Task: estimate the r2SCAN+rVV10 with HSE06 band edges result for In₄Se₃ (010) (Pnnm) deposited on LaAsTe (001) (Pnma).
Answer: ΔEc (In₄Se₃ relative to LaAsTe) 0.23 eV

Q: What does r2SCAN+rVV10 give for MgH₂Cl₂ [C2/m]?
A: The ΔHf is -1.3 eV atom⁻¹.

When NaScSe2O6 (Pnma) is measured, the volume is 14.24 Å³/atom (298 K, diffraction).
Task: estimate the r2SCAN+D4 result for NaScSe₂O₆ [Pnma].
Answer: atomic volume 14 Å³ per atom

Task: estimate the r2SCAN+rVV10 result for RbLiThS₃ (rubidium lithium thorium sulfide) [Cmcm].
Answer: effective mass of electrons along the crystallographic a axis 0.72 m_e, me*[001] 1.0 m_e and conduction-band effective mass along b 1.7 m_e

Task: estimate the r2SCAN with HSE06 band edges result for a nitrogen dopant on a phosphorus site (N_P) in CaP (calcium phosphide) [P-62m] (Wyck. 2e, frac. coords 0 0 0.3, defect's lowest-energy growth limit).
Answer: defect formation energy at the valence band maximum (q = +2) 2.89 eV, defect formation energy at the valence band maximum (q = +1) 2.22 eV, defect formation energy at the valence band maximum (q = 0) 1.93 eV, defect formation energy at the valence band maximum (q = -1) 3.16 eV and defect formation energy at the valence band maximum (q = -2) 4.01 eV

Q: What does DFT (PBEsol) give for neutral interstitial tellurium (Teᵢ) in Zn₅HgSe₃Te₃ [P3m1] (36-atom cell, μi = μi(pure element))?
A: The E_f is 2.2 eV.

Q: What does r2SCAN meta-GGA give for CdPtSn2O6 [Cmmm] (-1.5% uniaxial strain along [001])?
A: The min. optical phonon freq. at Γ (imag. as negative) is 62.42 cm⁻¹.

Task: estimate the r2SCAN meta-GGA result for the (0001) surface plane of Ca₂RhAl₃ intermetallic [P6₃/mmc] (top layer Ca, then 3 Al).
Answer: WF 1.6 eV